First-principles data

- Zn2Au4YCa in P4/mmm: r²SCAN volume 19.5 Å³ per atom
- Bi2Sc2Sr2P in I4/mmm: r²SCAN+rVV10 volume 29.9 Å³ per atom
- TiSi3 in Imma: r²SCAN volume 15.6 Å³ per atom
- iron tetranitride in P-1, -1% (001) biaxial strain: PBEsol volume 7.1 Å³ per atom
- FeAgKBr5 in C2/c: r²SCAN+U+rVV10 volume 31.6 Å³ per atom
- ordered Ba0.5Ca0.5Sn in Cmcm: r²SCAN volume 34.3 Å³ per atom
- V2CuS4 in Cm: r²SCAN volume 17.6 Å³ per atom
- TiCr2S4 in Cm: r²SCAN volume 17.0 Å³ per atom
- Ga7P5As2 in I-4m2: GFN1-xTB (tight binding) volume 22.9 Å³ per atom
- rocksalt dysprosium monosulfide: PET-OMat-S (machine-learned potential) (remark: not the ground state) volume 21.0 Å³ per atom
- Pb2Ag2La in I4/mmm: r²SCAN volume 26.6 Å³ per atom
- ZnAu5La in I-4m2: r²SCAN volume 19.6 Å³ per atom
- RhPdZn2 in P4/mmm: r²SCAN volume 13.5 Å³ per atom
- K2Co3F8 in C2/m: r²SCAN+U volume 15.4 Å³ per atom
- Pt2Sr3P4 in C2/m: r²SCAN volume 21.6 Å³ per atom
- ZnNiAs in F-43m: r²SCAN volume 14.8 Å³ per atom
- coesite (silica), -0.8% (010) biaxial strain: PET-MAD-S 1.6 (machine-learned potential) volume 11.3 Å³ per atom [experiment: unstrained SiO2 (C2/c): volume 11.39 Å³/atom (diffraction)]
- V3CP in Cmcm: r²SCAN volume 11.2 Å³ per atom
- K2Au2SnS4 in P-1: RPBE volume 37.8 Å³ per atom [experiment: volume 26.85 Å³/atom (diffraction)]
- ThAgPO in P4/nmm: r²SCAN volume 17.4 Å³ per atom
- Cs6AgAuSe2 in P-6m2: PBEsol volume 54.1 Å³ per atom
- Cu6Ca2As5 in I4/mmm: r²SCAN volume 17.0 Å³ per atom
- CdAg4La5 in P4/mmm, +2% (001) biaxial strain: MACE-MPA-0 (machine-learned potential) volume 29.0 Å³ per atom
- Pd2VMg in P4/mmm: HSE06 volume 14.6 Å³ per atom